DFT results

cesium gallium selenide CsGa3Se5 (P21/c) by r2SCAN+rVV10 => atomic volume 29 Å^3/atom
rhombohedral NaAsF6 (R-3) by r2SCAN meta-GGA => atomic volume 14 Å^3/atom
C13H12N2O2 (P-1), P = 3 GPa by rVV10 => atomic volume 8 Å^3/atom [experiment: C13H12N2O2 (P-1) at ambient pressure: volume = 10.06 Å³/atom (298 K, diffraction)]
Pa2Os3Si (R-3m) by r2SCAN meta-GGA => atomic volume 17 Å^3/atom
copper oxide Cu8O7 (I-4m2) by r2SCAN meta-GGA => atomic volume 11 Å^3/atom
RbLaCuO3 (C2/m) by r2SCAN+U => atomic volume 16 Å^3/atom
LiMg4Cd2Ga intermetallic (I4/mcm) by r2SCAN meta-GGA => atomic volume 20 Å^3/atom
yttrium aluminum selenide YAlSe3 (P3m1) by MACE-MPA-0+D3(BJ) (machine-learned potential) => atomic volume 26 Å^3/atom